First-principles data

According to PBEsol, Ba4TeS3 (space group Pm-3m) has an average linear CTE at room temperature of 15.76 ppm/°C, a mode-averaged Grüneisen parameter at room temperature of 1.670, a C_p at room temperature of 198.80 J/(mol K) and an entropy S at T = 298.15 K of 348.32 J/(mol K).
According to PBEsol, L12 SnPt3 has an average linear CTE at room temperature of 11.56 ppm/°C, a mode-averaged Grüneisen parameter at room temperature of 3.169, a C_p at room temperature of 101.24 J/(mol K) and an entropy S at T = 298.15 K of 173.80 J/(mol K).
At the PET-OMAD-S (machine-learned potential) level, potassium hydride (KH) (space group Fm-3m) (remark: doubtful) shows an average linear CTE at room temperature of 45.40 ppm/°C, a mode-averaged Grüneisen parameter at room temperature of 1.387, a C_p at room temperature of 39.66 J/(mol K) and an entropy S at T = 298.15 K of 52.62 J/(mol K). Measurements on KH (Fm-3m) find a linear thermal expansion coefficient of 31.9 10⁻⁶/K (295 to 543 K, in situ synchrotron powder XRD) and a heat capacity of 38 J/(mol K) (298 K).
According to PBE, AuTa3 (space group Fm-3m) has an average linear CTE at room temperature of 7.943 ppm/°C, a mode-averaged Grüneisen parameter at room temperature of 2.047, a C_p at room temperature of 101.08 J/(mol K) and an entropy S at T = 298.15 K of 169.96 J/(mol K).
At the PBEsol level, antifluorite dimagnesium silicide (Mg2Si) shows an average linear CTE at room temperature of 13.96 ppm/°C, a mode-averaged Grüneisen parameter at room temperature of 1.345, a C_p at room temperature of 68.58 J/(mol K) and an entropy S at T = 298.15 K of 76.47 J/(mol K). In experiments on Mg2Si (Fm-3m), the linear thermal expansion coefficient is 14.8 10⁻⁶/K (CaF2 type), the Grüneisen parameter is 1.32 (high-temperature value, thermal expansion), the heat capacity is 67.86 J/(mol K) (C1 type, 298 K) and the standard entropy is 18 cal/(mol K) (298 K).
At the PET-OMAD-S (machine-learned potential) level, rock salt hafnium monocarbide (HfC) shows an average linear CTE at room temperature of 6.679 ppm/°C, a mode-averaged Grüneisen parameter at room temperature of 1.751, a C_p at room temperature of 38.76 J/(mol K) and an entropy S at T = 298.15 K of 41.58 J/(mol K). Experimentally, it has a linear thermal expansion coefficient of 6.59 10⁻⁶/K (fcc), a heat capacity of 37.4 J/(mol K) (B1) and a standard entropy of 9.85 cal/(mol K) (298 K).
According to PBEsol, CdZn3Se4 (space group P-43m) has an average linear CTE at room temperature of 6.697 ppm/°C, a mode-averaged Grüneisen parameter at room temperature of 0.747, a C_p at room temperature of 191.04 J/(mol K) and an entropy S at T = 298.15 K of 303.76 J/(mol K).
At the PET-OMAD-S (machine-learned potential) level, Au (space group Fm-3m) shows an average linear CTE at room temperature of 16.72 ppm/°C, a mode-averaged Grüneisen parameter at room temperature of 3.353, a C_p at room temperature of 25.77 J/(mol K) and an entropy S at T = 298.15 K of 48.54 J/(mol K). In experiments on Au (Fm-3m), the linear thermal expansion coefficient is 14.3 10⁻⁶/K (fcc, 273 to 373 K), the Grüneisen parameter is 3.03 (293 K, from expansion), the heat capacity is 25.5 J/(mol K) (fcc, 273 to 373 K) and the standard entropy is 47.4 J/(mol K) (298.15 K, evaluated compilation).